Simulation summary

Formula, Symmetry, System, Method, Remark, Result, experimental value
trigonal AuGeTe, P3m1, -, DFT-r2SCAN, -, resistivity ρ at 300 K 20.1 micro-ohm cm, -
tetragonal Ca5Pd2Pt, I4/mcm, -, DFT-r2SCAN, -, real dielectric function ε1(633 nm) -6.9; imaginary part of the relative permittivity at 633 nm 12, -
amorphous Ga19.2Zn15.9Ge6.7O58.2, -, -, r²SCAN+rVV10, a learned potential made the glass, density 5.191 g cm⁻³; Young's modulus E 86.951 GPa; mean coordination of the cations 4.441; mean bond distance 1.910 Å; formation energy E_f -1.818 eV per atom, -
trigonal RhPdPt, P3m1, -, DFT-r2SCAN, -, intraband plasma frequency 7.15 eV; Fermi-surface rms average of vF 4.59 ×10⁵ m/s; resistivity–mean free path product (ρλ) 5.12 ×10⁻¹⁶ Ω m²; min. plasma freq. 6.52 eV; maximum plasma energy ħω_p 7.44 eV; ρλ product along the best axis 4.60 ×10⁻¹⁶ Ω m², -
Ag4TeO5, I4/m, holes, r²SCAN + SOC, "The undoped crystal's own electrons and holes change the coefficient by 10 μV/K or more up to 10¹⁹ per cm³ at 300 K, up to 10²¹ at 600 K and up to 10²¹ at 900 K, and the second set's often at heavier doping and lower temperature too. Those values, of which some even have their sign reversed, hang on the gap, and on giving electrons and holes the same relaxation time. r2SCAN usually makes a gap too narrow. HSE06 gives these bands a gap of 0.86 eV", peak τ-scaled power factor σS²/τ at 300 K 15 ×10¹⁰ W/(m K² s); peak τ-scaled power factor σS²/τ at 600 K 25 ×10¹⁰ W/(m K² s); peak τ-scaled power factor σS²/τ at 900 K 16 ×10¹⁰ W/(m K² s), -
Mn3Pt4Al, I4/mmm, -, DFT-r2SCAN, -, nearest-neighbour Mn–Pt distance 2.66 Å; nearest-neighbour Pt–Al distance 2.66 Å, -
monoclinic ordered La3PTe1.5Se0.5, C2/m, -, r²SCAN+rVV10, -, DOS(EF) (with SOC) 0.39 per eV per atom, -
EuMg2Bi2, P-3m1, -, r²SCAN+rVV10, -, computed band gap 0.23 eV, "band gap = 0.3 eV (powder, thermal gap from Arrhenius fit of intrinsic resistivity)"
rhombohedral Ca2Ti7O16, R-3, -, DFT-r2SCAN, -, ω_max 816 cm^-1; average phonon frequency 388 cm^-1; Debye temperature θD from the average phonon frequency 744 K; widest phononic band gap 16 cm^-1; E_ZPE 72.2 meV per atom; specific heat at constant volume at 298 K 0.687 J/(g K), -
cubic TiCu2Au, F-43m, -, DFT-r2SCAN, -, DOS at EF 0.79 per eV per atom, -
rhombohedral KGdO2, R-3m, -, DFT-r2SCAN, -, conduction-band effective mass parallel to the ab plane 0.84 mₑ; me* along c 0.74 mₑ, -
monoclinic BaPt4As6, C2/c, -, DFT-r2SCAN, -, dimensionless Fröhlich coupling strength for electrons 0.148; electron polaron stabilization energy 2.7 meV; e⁻ polaron eff. mass 0.27 mₑ; Fröhlich coupling constant α for holes 0.166; polaronic binding energy of a hole 3.0 meV; m_pol (holes) 0.36 mₑ, -
orthorhombic SnSbF5, Pbcm, -, r²SCAN+rVV10, -, vibrational Helmholtz energy A_vib at 50 K 39 meV per atom; vibrational Helmholtz energy A_vib at 100 K 35 meV per atom; vibrational Helmholtz energy A_vib at 200 K 17 meV per atom; vibrational Helmholtz energy A_vib at 298 K -11 meV per atom; vibrational Helmholtz energy A_vib at 600 K -138 meV per atom; vibrational Helmholtz energy A_vib at 1000 K -365 meV per atom, -
monoclinic PtGeSe3, C2/m, n-type conduction, r²SCAN + SOC, "The undoped crystal's own electrons and holes change the coefficient by 10 μV/K or more up to 10¹⁸ per cm³ at 900 K, and the second set's often at heavier doping and lower temperature too. Those values hang on the gap, and on giving electrons and holes the same relaxation time. r2SCAN usually makes a gap too narrow. HSE06 gives these bands a gap of 1.34 eV", maximum S²σ/τ at 300 K for abs(S) ≥ 100 μV/K 2.6 ×10¹⁰ W/(m K² s); maximum S²σ/τ at 600 K for abs(S) ≥ 100 μV/K 7.6 ×10¹⁰ W/(m K² s), -
tetragonal Hf2Pd3Ag, P4mm, -0.5% [001] uniaxial strain, DFT-r2SCAN, -, lowest optical phonon frequency at Γ (imaginary shown as negative) 77.17 cm^-1, -
V5W2Fe, I4/mmm, -, DFT-r2SCAN, -, atomic volume 13.7 Å³/atom, -
CuAu-ordered copper aluminum sulfide, -, N(S), r²SCAN with HSE06 band edges, further charges may be stable, acceptor ionization energy (-/0) 0.83 eV; trap depth Ec − Et (-/0) 1.93 eV, -
tetragonal Nb2Rh2InSb, I-42d, -, HSE06 + SOC, -, undoped Seebeck coefficient at 600 K -64 μV K⁻¹; undoped Seebeck coefficient at 900 K -23 μV K⁻¹, -
triclinic TlMoH2Cl8, P-1, -, r²SCAN+U+rVV10, -, number of electrons in occupied 6s states per Tl atom 2.0; VBM-referenced center of mass of the occupied Tl 6s partial DOS -3.20 eV; number of electrons in occupied 6p states per Tl atom 0.7; number of electrons in occupied 4d states per Mo atom 4.4; number of electrons in occupied 1s states per H atom 0.4; VBM-referenced center of mass of the occupied H 1s partial DOS -5.53 eV, -
ScMg2Ni, Cmcm, -, DFT-r2SCAN, -, density 3.33 g cm⁻³; energy above the lowest-energy combination of other phases 66 meV per atom; E_coh 3.20 eV per atom; DOS at the Fermi level 0.69 per eV per atom, -
monoclinic Y6As2PTe3, C2/m, -, r²SCAN+rVV10, -, DOS at EF 0.35 per eV per atom, -
CdBiS2I, C2/m, -, PET-OMat-S (machine-learned potential), -, compression modulus 25 GPa, -
cubic ZnCr2Se2S2, F-43m, -, DFT-r2SCAN, -, root-mean-square displacement of Zn along one axis at 298 K 0.092 Å; root-mean-square displacement of Cr along one axis at 298 K 0.077 Å; root-mean-square displacement of Se along one axis at 298 K 0.079 Å; root-mean-square displacement of S along one axis at 298 K 0.080 Å, -
InGaZnO4, R3m, "Be substituting for Ga, 1 in 4", B1WC, -, computed largest eigenvalue gap in the neighborhood of the Fermi level 1.499 eV; computed ε(lowest unoccupied) − ε(highest occupied) 1.290 eV; total spin moment per cell 1 Bohr magnetons; maximum local spin moment 0.655 Bohr magnetons, undoped InGaZnO4 (R-3m): band gap = 3.5 eV (single crystal)
trigonal YScCu2Ge2, P-3m1, -, DFT-r2SCAN, -, copper electric field gradient (Vzz) 4.86 ×10²¹ V/m²; η of the EFG at Cu 0.00; unsigned quadrupole coupling constant (QCC) of Cu 25.9 MHz; highest-frequency Cu NQR line 12.9 MHz; germanium electric field gradient (Vzz) 2.56 ×10²¹ V/m²; η of the EFG at Ge 0.00, -
"cubic HoRh(110)/cubic RbCl(100) interface, coincidence cell 2", -, -, r²SCAN+rVV10, this method failed a lab check: work of separation, work of separation 0.634 J/m², -
orthorhombic CsTmCdTe3, Cmcm, -, DFT-HSE06, 4f levels left out, computed lowest direct bandgap 2.27 eV; computed E_gap with SO coupling 1.95 eV; computed direct band gap with SOC 2.02 eV, band gap = 2.01 eV (orthorhombic)
orthorhombic BaMgAg2Au, Imm2, -, DFT-r2SCAN, -, Bader partial charge averaged over Ba sites 1.28 e; Bader partial charge averaged over Mg sites 1.42 e; Bader partial charge averaged over Ag sites -0.69 e; Bader partial charge averaged over Au sites -1.33 e, -
orthorhombic YPd2Au3, Imm2, -, DFT-r2SCAN, -, intraband plasma frequency 3.60 eV; Fermi-surface rms average of vF 6.62 ×10⁵ m/s; resistivity–mean free path product (ρλ) 25.7 ×10⁻¹⁶ Ω m²; min. plasma freq. 3.17 eV; maximum plasma energy ħω_p 3.98 eV; ρλ product along the best axis 21.6 ×10⁻¹⁶ Ω m², -
monoclinic Cs2BaCd2Se4, C2/m, -, B3LYP, -, computed band gap 2.73 eV, -
AgZn3Al4, C2/m, -, DFT-r2SCAN, -, unscreened Drude plasma frequency ħω_p 8.45 eV; lowest of the three principal unscreened plasma energies 7.72 eV; lowest plasmon energy ħω_pl 13.88 eV; plasmonic quality factor −ε1/ε2 at 633 nm 1.4; solar absorptivity of the opaque material 14 %; VLT (10 nm film) 9 %, -
trigonal Li3GdSb2, P-3m1, -, DFT-r2SCAN, -, energy offset ΔE to the next same-spin valence band 0.18 eV, -